DFT results

With HSE, we obtain for BaAgGa<sub>3</sub> in I4mm (+2.4% biaxial strain in the (001) plane, other dimensions held) (remark: without LO-TO splitting) a top zone-centre optical mode of 159 1/cm.

Calculations on Ga2Te2BrI in Cm (on the lattice of Al2Te2BrI) with HSE06+D3 (remark: without LO-TO splitting) yield a top zone-centre optical mode of 295 1/cm.

With r2SCAN+rVV10, we obtain for a neutral Ba vacancy in BaMg2P2 in P-3m1 (Ba-rich) a formation energy without structural relaxation of 6.06 eV and a change in net magnetic moment of 0.0 Bohr magnetons.

Calculations on La3GaI3 in I4132 with r2SCAN+rVV10 yield a ρ of 5.60 g cm⁻³, a ΔE vs. competing phases of -25 meV/atom, an energy of cohesion of 4.20 eV per atom and a total DOS at the Fermi energy of 0.45 per eV per atom.

With r2SCAN+rVV10, we obtain for KGaSnSe<sub>4</sub> in I222 a formation energy per atom of -0.8 eV per atom.

Calculations on p-type transport in ordered Hg<sub>0.5</sub>Zn<sub>0.5</sub>S in P-4m2 with HSE06 with spin–orbit coupling yield a thermoelectric power at 900 K and a carrier density of 1e+18 cm⁻³ of 690 μV/K, a thermoelectric power at 900 K and a carrier density of 1e+19 cm⁻³ of 492 μV/K, a thermoelectric power at 900 K and a carrier density of 1e+20 cm⁻³ of 300 μV/K and a thermoelectric power at 900 K and a carrier density of 1e+21 cm⁻³ of 142 μV/K.

With r2SCAN+U, we obtain for Sr2CoPoO6 in P21/c a formation energy per atom of -2.0 eV per atom.

Calculations on ordered Sc<sub>3</sub>GeTe<sub>0.5</sub>S<sub>1.5</sub> in C2/m with r²SCAN yield an ε<sub>2</sub> at 3 eV excluding the intraband (Drude) term of 8.8 and an ε<sub>2</sub> at 5 eV excluding the intraband (Drude) term of 7.4.

With r2SCAN+rVV10 shifted to the HSE06 gap, we obtain for C<sub>16</sub>H<sub>17</sub>IN<sub>2</sub>O<sub>3</sub> in P-1 a direct absorption onset at α = 1 μm⁻¹ of 4.19 eV, a computed absorption onset energy minus bandgap of 0.00 eV, a direct absorption onset at α = 10 μm⁻¹ of 4.27 eV, a direct optical absorption coefficient α at λ = 589 nm of 0.00 per μm and a limiting efficiency of a 0.5-micrometre-thick solar cell based on the direct absorption spectrum of 0.0 %.

With r²SCAN, we obtain for Cu3GaO3 in P1 a formation energy per atom of -1.0 eV per atom.

With r2SCAN+U and HSE06, we obtain for MnFe2F8 in I-42m a strongest IR peak position of 509 1/cm, an integrated intensity of the strongest infrared absorption band of 1175 km/mol, a total infrared intensity of 4071 km/mol and a largest ω<sub>LO</sub> among the polar modes of 634 1/cm.

Calculations on p-type transport in Hf<sub>2</sub>Pt<sub>2</sub>GaSb in I-42d with r2SCAN with spin–orbit coupling (remark: The undoped crystal's own electrons and holes change the coefficient by 10 μV/K or more up to 10¹⁸ per cm³ at 900 K, and the second set's often at heavier doping and lower temperature too. Those values hang on the gap, and on giving electrons and holes the same relaxation time. HSE06 gives these bands a gap of 1.20 eV) yield a thermoelectric power at 300 K and a carrier density of 1e+18 cm⁻³ of 538 μV/K, a thermoelectric power at 300 K and a carrier density of 1e+19 cm⁻³ of 341 μV/K, a thermoelectric power at 300 K and a carrier density of 1e+20 cm⁻³ of 158 μV/K and a thermoelectric power at 300 K and a carrier density of 1e+21 cm⁻³ of 44 μV/K.

Calculations on SrRhIrP<sub>2</sub> in I-4m2 with r²SCAN yield a DOS(E<sub>F</sub>) (with SOC) of 0.41 per eV per atom.

With r²SCAN, we obtain for TlLuBeF<sub>6</sub> in P2<sub>1</sub>/m a density of states effective mass for electrons of 1.6 mₑ, a N<sub>c</sub> at 300 K of 4.9e+19 cm^-3, an energy separation to the next conduction band of 0.00 eV, a hole effective mass of 3.0 mₑ, a hole DOS mass m<sub>dh</sub> of 8.1 mₑ and a N<sub>V</sub> (300 K) of 5.8e+20 cm^-3.

With vdW-DF2, we obtain for SrLiCuO<sub>2</sub> in P-4m2 (2 + 2 superlattice) an average volume per atom of 15 Å^3/atom.

With r2SCAN+D3(BJ), we obtain for a neutral Sr vacancy (site 1 of 4) in Sr6IrRh in Amm2 (24-atom cell, from the pure elements) a formation energy E<sub>f</sub> of 2.0 eV.

With optB88-vdW, we obtain for GeP in P-3m1 an average volume per atom of 22 Å^3/atom. In experiments on GeP (C2/m), the volume is 20.75 Å³/atom (90 K, diffraction).

Calculations on TaHf2C2 in R-3m (on the lattice of TaV2C2) with r²SCAN yield a nearest-neighbor distance averaged over all atoms of 2.116 Å and a mean distance between the hafnium site and the 3 closest atoms of 2.114 Å.

With r²SCAN, we obtain for Ca<sub>2</sub>Ag<sub>5</sub>Zn in Cmcm a number of electrons in occupied 4d states per Ag atom of 9.9, a silver 4d band centre (filled states only, Fermi level at zero) of -4.92 eV, a number of electrons in occupied 3d states per Zn atom of 10 and a zinc 3d band centre (filled states only, Fermi level at zero) of -7.41 eV.

Calculations on ordered Zn<sub>0.5</sub>Hg<sub>0.5</sub>S<sub>0.5</sub>Se<sub>0.5</sub> in P3m1 (-1.5% biaxial strain in the (10-10) plane) with HSE yield a computed direct band gap of 1.239 eV, a hole effective mass m<sub>h</sub>* harmonically averaged over directions of 0.286 mₑ, an energy difference ΔE with respect to the unstrained lattice of 3.596 meV/atom and an average in-plane stress (tensile positive) of -1.479 GPa.

Calculations on Rh<sub>3</sub>Pt in C2/m with r²SCAN yield a real part of the dielectric constant at a wavelength of 633 nm of -37 and an absorptive part ε<sub>2</sub> of the complex permittivity for 633 nm light of 30.

Calculations on Ba<sub>2</sub>CaAs<sub>2</sub> in Cmc2<sub>1</sub> with PET-OMat-S (machine-learned potential) yield an average volume per atom of 37 Å^3/atom.

Calculations on an In dopant on an Ag site (13-fold site) in Pd<sub>2</sub>Ag<sub>7</sub> in P-62m (1 in 21) with SOGGA (remark: doubtful: it includes the strain energy of another functional's geometry) yield a ΔE<sub>sub</sub> of -0.9 eV.

Calculations on PtAg<sub>2</sub>CuAl<sub>4</sub> in P3m1 with r²SCAN yield an electronic density of states near the Fermi level (within about 0.2 eV) of 0.172 states/eV per atom.

With optB86b-vdW, we obtain for Ta<sub>3</sub>PdAu<sub>2</sub>Zn<sub>6</sub> in Cmmm an electronic density of states near the Fermi level (within about 0.4 eV) of 0.399 states/eV per atom.

Calculations on HfPdNiAl in P6<sub>3</sub>mc with GGA-PBEsol yield a minimum optical phonon frequency ω<sub>min</sub> at the Γ point (imaginary modes negative) of 90.05 1/cm, a ρ<sub>ph</sub>(300 K) in the ab plane of 18.55 μΩ cm, a phonon-induced electrical resistivity in the c direction at 300 K of 28.24 μΩ cm, an electron-phonon interaction constant lambda of 0.418 and an electron MFP at 300 K of 6.016 nm.

With r2SCAN+rVV10, we obtain for K<sub>2</sub>SnTe<sub>3</sub> in Cmce a bulk elastic modulus of 19 GPa.

With r2SCAN with spin–orbit coupling, we obtain for electrons in CaZnGe in P-6m2 (remark: The undoped crystal's own electrons and holes change the coefficient by 10 μV/K or more up to 10²¹ per cm³ at 300 K, up to 10²¹ at 600 K and up to 10²¹ at 900 K, and the second set's often at heavier doping and lower temperature too. Those values, of which some even have their sign reversed, hang on the overlap, and on giving electrons and holes the same relaxation time. r2SCAN can close a real gap. HSE06 gives these bands no gap) a thermoelectric power at 300 K and a carrier density of 1e+18 cm⁻³ of -10 μV/K, a thermoelectric power at 300 K and a carrier density of 1e+19 cm⁻³ of -10 μV/K and a thermoelectric power at 300 K and a carrier density of 1e+20 cm⁻³ of -10 μV/K.

With r²SCAN, we obtain for Cu<sub>3</sub>MgTe<sub>4</sub> in P-43m an unscreened intraband plasma energy of 3.97 eV, a lowest volume plasmon energy E<sub>p</sub> of 2.25 eV, an optical transparency window width ΔE above the plasmon of 0.00 eV, a −ε<sub>1</sub>/ε<sub>2</sub> at 633 nm of 1.5, a fraction of incident sunlight absorbed by an opaque specimen of 41 % and a daylight transmission at 10 nm thickness of 87 %.

Calculations on orthorhombic LaTiO<sub>3</sub> with r2SCAN+U yield a maximum atomic magnetic moment μ<sub>max</sub> of 0.65 Bohr magnetons, a net magnetization of 0.00 T and a magnetic energy difference ΔE = E<sub>other</sub> − E<sub>FM</sub> (lowest-energy other order) of -7 meV per magnetic atom. When it is measured, the ordered moment is 0.46 μB (orthorhombic, for Ti). When LaTiO3 (phase not stated) is measured, the saturation moment per atom is 0.0014 μB (polycrystal, 4.2 K, weak ferromagnet, approximate value).

With HSE, we obtain for MnRh<sub>2</sub>Sn in I4/mmm a longitudinal sound velocity v<sub>l</sub> (polycrystalline) of 5.276 km s⁻¹, a transverse wave speed c<sub>T</sub> in a polycrystalline solid of 2.764 km s⁻¹ and a θ<sub>D</sub> from elastic constants of 370.6 K.

With r²SCAN, we obtain for Ca<sub>2</sub>NiPt<sub>4</sub>Ge<sub>3</sub> in P-4m2 a closest Pt–Ge contact distance of 2.41 Å, a closest Ni–Pt contact distance of 2.51 Å and a closest Ca–Pt contact distance of 3.12 Å.